Calculated properties

compound & symmetry & case & method & remark & result & observed \\
\hline
Li$_2$RuCdH$_6$ & Cm & - & DFT (r2SCAN) & - & zz component of the Li electric-field-gradient tensor in its principal axis system -0.34 ×10²¹ V/m²; EFG asymmetry parameter η at the Li site 0.23; unsigned quadrupole coupling constant (QCC) of Li 0.327 MHz; highest-frequency Li NQR line 0.165 MHz; zz component of the Ru electric-field-gradient tensor in its principal axis system 8.03 ×10²¹ V/m²; EFG asymmetry parameter η at the Ru site 0.95 & - \\
TiMn$_2$GaC$_2$ & P6$_3$/mmc & - & DFT (r2SCAN) & - & zz component of the C electric-field-gradient tensor in its principal axis system 0.02 ×10²¹ V/m² & - \\
Ta$_2$WCo$_9$ & P4/mmm & - & DFT (r2SCAN) & - & density of states at the Fermi energy 0.47 per eV per atom & - \\
Mg6AuIn & P4/mmm & - & DFT (r2SCAN) & - & lightness (L*) 92; CIE 1976 a* coordinate -1; b* value 0.00; chroma C* 1 & - \\
SbAs (antimony arsenide) & R3m & - & HSEsol & - & volume 25 A^3/atom & SbAs (R-3m): volume 25.35 Å³/atom (diffraction) \\
Tl$_2$NiGeO$_6$ & C2/m & - & hybrid DFT (HSE06) & - & theoretical smallest valence-to-conduction band separation at the same k-point 1.48 eV; theoretical E$_{gap}$ with SO coupling 1.48 eV & - \\
BaRuPb$_2$O$_6$ & R-3 & cell parameters taken from CaRuPb$_2$O$_6$ & DFT-PBEsol & doubtful & lowest optical phonon frequency at Γ (imaginary shown as negative) 80.02 cm-1 & - \\
TiO2 & I4/m & on the lattice of GeO2 & DFT-PBEsol & - & theoretical bandgap 2.7 eV & unstrained TiO2 (tetragonal): band gap 3.1 eV \\
NiAs-type vanadium monosulfide & - & at a pressure of 10 GPa & AM05 & - & density of states within about 0.2 eV of the Fermi energy 0.642 states/eV per atom; Fermi velocity averaged over the Fermi surface 4.138 10⁵ m/s & - \\
Sc$_3$Pt$_2$Ag$_3$ & P-62m & (10-10) surface plane, 12.5 Å slab & hybrid DFT (HSE06) & - & density of states within about 0.2 eV of the Fermi energy 0.479 states/eV per atom & - \\
CaTiO$_3$ (calcium titanium oxide) & Cmcm & positive charge carriers (holes) & r2SCAN with spin–orbit coupling & - & thermopower S with 1e+18 carriers/cm³ at 900 K 790 μV K⁻¹; thermopower S with 1e+19 carriers/cm³ at 900 K 591 μV K⁻¹; thermopower S with 1e+20 carriers/cm³ at 900 K 394 μV K⁻¹; thermopower S with 1e+21 carriers/cm³ at 900 K 209 μV K⁻¹ & - \\
TiVMn$_2$ & Fm-3m & - & DFT (r2SCAN) & - & volume 13 A^3/atom & - \\
Sn$_2$SeS$_3$ & Cm & - & r2SCAN+rVV10 & - & hole effective mass along the b axis 0.29 m₀; hole mass m$_h$ at 30 degrees from [101] 2.8 m₀; hole mass m$_h$ at 13 degrees from [10−1] 12 m₀ & - \\
Ni(111) bonded to Ta-terminated TaN(0001) (tungsten carbide structure) & - & - & r2SCAN+rVV10 & - & interfacial work of separation 5.78 J/m²; adhesion work (no more than twice the surface energy of the metal) 4.94 J/m²; contact angle 0 deg; equilibrium interface separation d$_{eq}$ 2.15 Å & - \\
BaMnTeO$_6$ & P312 & - & r2SCAN+U & - & DOS effective mass m$_d$* of the conduction band 11 m₀; effective density of states in the conduction band at room temperature 9.2e+20 cm^-3; energy of the next same-spin conduction band above the lowest conduction band 0.12 eV; hole mass 17 m₀; m*$_{DOS}$,h 14 m₀; effective valence band density of states (300 K) 1.3e+21 cm^-3 & - \\
orthorhombic PdRhIrS₄ & Imma & - & DFT (r2SCAN) & - & ε$_2$ at 0.5 eV excluding the intraband (Drude) term 52; ε$_2$ at 0.75 eV excluding the intraband (Drude) term 16; ε$_2$ at 1 eV excluding the intraband (Drude) term 6.0; ε$_2$ at 1.25 eV excluding the intraband (Drude) term 5.5; ε$_2$ at 1.5 eV excluding the intraband (Drude) term 6.8; ε$_2$ at 2 eV excluding the intraband (Drude) term 13 & - \\
Si$_{0.67}$La$_{0.19}$Al$_{0.14}$O$_{1.117}$N$_{0.479}$ glass & - & - & r2SCAN+rVV10 & a learned potential made the glass & electronic dielectric constant 3.28; static dielectric constant κ 10.6 & - \\
RbAuSe & Cmcm & -2% biaxial strain in the (001) plane & hybrid DFT (HSE06) & - & theoretical bandgap 2.7 eV & - \\
SrAg$_2$F$_8$ & I422 & - & r2SCAN with spin–orbit coupling & - & Seebeck coefficient at zero doping and T = 900 K 451 μV K⁻¹ & - \\
Ta$_5$MoSi$_2$ & P-4m2 & - & PBEsol+DMFT & - & highest long-lived on-site d-electron moment in the paramagnetic (PM) phase 0.116 Bohr magnetons; largest instantaneous d-electron local moment 1.731 Bohr magnetons; quasiparticle mass enhancement factor m*/m$_b$ 1.017 & - \\
Na$_2$CaP$_2$O$_7$ (sodium calcium pyrophosphate) & P-1 & neutral Va$_{\mathrm{P}}$ (site 1 of 2), 48-atom supercell, referenced to the pure elements & hybrid DFT (HSE06) & doubtful: it includes the strain energy of another functional's geometry & formation enthalpy 16.4 eV & - \\
Ba$_2$NiAsN & P4/mmm & - & DFT (r2SCAN) & - & Ba 5d partial density of states at the Fermi level per eV per Ba atom 0.12; Ni 3d partial density of states at the Fermi level per eV per Ni atom 0.58; As 4s partial density of states at the Fermi level per eV per As atom 0.009; As 4p partial density of states at the Fermi level per eV per As atom 0.33; N 2p partial density of states at the Fermi level per eV per N atom 0.36 & - \\
Ca$_2$Cu(PO$_4$)$_2$ & C2/m & - & DFT (r2SCAN) & - & total magnetic moment per atom 0.0 μ_B/atom & - \\
Ag$_4$Sn & I4/m & (101) surface plane, 7.1 Å slab & DFT-PBEsol & - & density of states within about 0.2 eV of the Fermi energy 0.414 states/eV per atom & - \\
SrThAs$_2$ & R-3m & - & r2SCAN+rVV10 & - & volume 29 A^3/atom & - \\
LaAu2Zn4 & P42/mnm & - & DFT (r2SCAN) & - & zz component of the La electric-field-gradient tensor in its principal axis system 6.48 ×10²¹ V/m²; EFG asymmetry parameter η at the La site 0.38; unsigned quadrupole coupling constant (QCC) of La 32.3 MHz; highest-frequency La NQR line 6.82 MHz; zz component of the Zn electric-field-gradient tensor in its principal axis system 3.45 ×10²¹ V/m²; EFG asymmetry parameter η at the Zn site 0.18 & - \\
AuIn$_2$ & Fm-3m & - & DFT (r2SCAN) & - & SC transition temperature (mu star = 0.10) 0.38 K; SC transition temperature (mu star = 0.16) 0.00 K & - \\
La$_2$GeS$_5$ & P2$_1$/c & at a temperature of 300 K & DFT (r2SCAN) & - & median free path of the heat carriers 37 nm; v$_{median}$ of heat-carrying phonons 2.4 km/s; median relaxation time of heat-carrying phonons 12 ps & - \\
RbAgPbCl$_6$ & P312 & - & r2SCAN+rVV10 & - & energy above the convex hull 95 meV per atom; cohesive energy per atom 2.84 eV per atom; crystallographic density D$_x$ 3.58 g/cm^3; ΔE$_f$ with SOC -1.149 eV per atom & - \\
CaBi$_4$O$_9$ & P2/c & - & Boltzmann equation in r2SCAN+rVV10 & - & coherence fraction κ$_C$/(κ$_P$ + κ$_C$) at room temperature from r2SCAN BTE calculations 27.96 %; anisotropy factor κ$_{lat}$(max)/κ$_{lat}$(min) at room temperature from the BTE with the r2SCAN meta-GGA 1.33; smallest principal value of the lattice thermal conductivity tensor at room temperature from the Boltzmann transport equation with r²SCAN 1.47 W/m-K; mean relative phonon linewidth at room temperature (BTE, r2SCAN) 4.15 %; average lattice thermal conductivity at room temperature from the Boltzmann transport equation with r2SCAN 1.66 W/m-K; average κ$_{lat}$ (r2SCAN+vdW, 300 K, grain size 20 nm) 1.11 W/m-K & - \\
BiNpCl$_6$ & R-3 & - & r2SCAN+rVV10 & - & effective mass of electrons in the (001) plane 14 m₀; electron effective mass m$_e$* along the c direction 12 m₀ & - \\
tetragonal stannous oxide & - & Br$_{\mathrm{O}}$, 1 out of 16 & r2SCAN+rVV10 & - & ⟨d⟩ from the doped site to its 4 NNs 2.907 Å; change in cell volume per atom 9.012 % & - \\